RbBr2Cl in R3m, no. 160 by HSE06 => calculated minimum direct band gap 3.50 eV, calculated SOC-corrected band gap 3.11 eV
Ca2MnSbO6 in P21/m by GW (G0W0 from r2SCAN) => calculated minimum direct band gap 2.12 eV, calculated SOC-corrected band gap 1.87 eV, quasi-particle pole strength at the valence band top 0.73, spectral weight of the quasiparticle peak at the CBM 0.70
Ac2O2Se in P-3m1, no. 164 by HSE06 => calculated minimum direct band gap 3.43 eV, calculated SOC-corrected band gap 3.14 eV, calculated direct band gap with SOC 3.27 eV
Ag3SF in P-1 by HSE06 => calculated minimum direct band gap 0.89 eV
post-perovskite MgGeO3 in Cmcm by HSE06 => calculated minimum direct band gap 4.75 eV [experimental value: MgGeO3 (Pbca): optical gap = 5.68 eV (polycrystal, 295 K, diffuse reflectance)]
Ga2HfBr6 in P-31m, no. 162 by HSE06 => calculated minimum direct band gap 2.99 eV, calculated SOC-corrected band gap 2.91 eV, calculated direct band gap with SOC 2.91 eV
C22H18Ag4N4O8 in P-1, no. 2 by HSE06 => calculated minimum direct band gap 3.11 eV, calculated SOC-corrected band gap 3.04 eV
CsTlIn2O4 in I-4, no. 82 by HSE06 => calculated minimum direct band gap 3.82 eV
CuSiO3 in P-62m, no. 189 by r2SCAN+U+rVV10 => calculated minimum direct band gap 2.81 eV [experimental value: CuSiO3 (dehydrated dioptase, R-3): band gap = 3.52 eV (powder, 300 K, UV-VIS reflectance)]
Rb2Ce2S5 in Cmce, no. 64 by r2SCAN+rVV10 => calculated minimum direct band gap 0.71 eV
perovskite CaZrS3 in Pnma, no. 62 by GW (G0W0 from r2SCAN) => calculated minimum direct band gap 2.29 eV, quasi-particle pole strength at the valence band top 0.75, spectral weight of the quasiparticle peak at the CBM 0.76, calculated SOC-corrected band gap 2.28 eV, calculated direct band gap with SOC 2.28 eV
Ca3O(CO4) in I4/mcm, no. 140 by HSE06 => calculated minimum direct band gap 6.58 eV
Sr2TeI2 in P-3m1, no. 164 by HSE06 => calculated minimum direct band gap 4.06 eV, calculated SOC-corrected band gap 3.22 eV, calculated direct band gap with SOC 3.88 eV
Bi2MgTe4 in R-3m, no. 166 by HSE06 => calculated minimum direct band gap 1.18 eV
zinc-blende AlAs in F-43m, on the r2SCAN structure by evGW0 => calculated minimum direct band gap 3.31 eV [experimental value: smallest direct gap = 3.0 eV (300 K)]
KMg2ScO4 in P2/m, no. 10 by HSE06 => calculated minimum direct band gap 5.91 eV
α-GeSe, after r2SCAN+rVV10 structural relaxation by QSGW => calculated minimum direct band gap 1.73 eV [experimental value: smallest direct gap = 1.15 eV (single crystal, room-temperature absorption)]
C16H16N6O12 in P-1, no. 2 by r2SCAN+rVV10 => calculated minimum direct band gap 2.19 eV
CsTlBr4 in P2_12_12_1, no. 19 by HSE06 => calculated minimum direct band gap 2.87 eV, calculated SOC-corrected band gap 2.78 eV, calculated direct band gap with SOC 2.78 eV
Cu3Au3Ta2Se8 in R3m by HSE06 => calculated minimum direct band gap 1.80 eV, theoretical density 7.04 g/cc, energy relative to competing phases 8 meV per atom
Ba2ZnV2O8 in P21/c by r2SCAN => calculated minimum direct band gap 3.92 eV
Mn3SnO6 in Pc, no. 7 by HSE06 => calculated minimum direct band gap 2.05 eV, calculated SOC-corrected band gap 2.03 eV
Ca2GeTe4 in Pnma, no. 62 by HSE06 => calculated minimum direct band gap 1.65 eV, calculated SOC-corrected band gap 1.26 eV, calculated direct band gap with SOC 1.37 eV
La2CuPdO6 in P2_1/c, no. 14 by HSE06 => calculated minimum direct band gap 1.47 eV
FrBa2Zn2F9 in R3m, no. 160 by HSE06 => calculated minimum direct band gap 7.17 eV, calculated SOC-corrected band gap 6.55 eV, calculated direct band gap with SOC 6.55 eV
Na2PrErTe4 in P2/m by HSE06 (remark: 4f levels left out) => calculated minimum direct band gap 1.72 eV, calculated SOC-corrected band gap 1.43 eV, calculated direct band gap with SOC 1.43 eV
Rb2CuCl3F in Amm2, no. 38 by HSE06 => calculated minimum direct band gap 3.36 eV
BaMg2Ga2N4 in Cm by HSE06 => calculated minimum direct band gap 3.19 eV, calculated SOC-corrected band gap 3.16 eV, theoretical density 5.29 g/cc, energy relative to competing phases -20 meV per atom
SrLaAuTe3 in Pnma, no. 62 by r2SCAN+rVV10 => calculated minimum direct band gap 1.18 eV, calculated SOC-corrected band gap 1.08 eV
MgCd3Te4 in P-43m, no. 215 by HSE06 => calculated minimum direct band gap 1.99 eV
Pb3TiO5 in P2_1, no. 4 by r2SCAN+rVV10 => calculated minimum direct band gap 3.20 eV
Li2CaGeBr6 in C2/c, no. 15 by HSE06 => calculated minimum direct band gap 4.46 eV, calculated SOC-corrected band gap 4.41 eV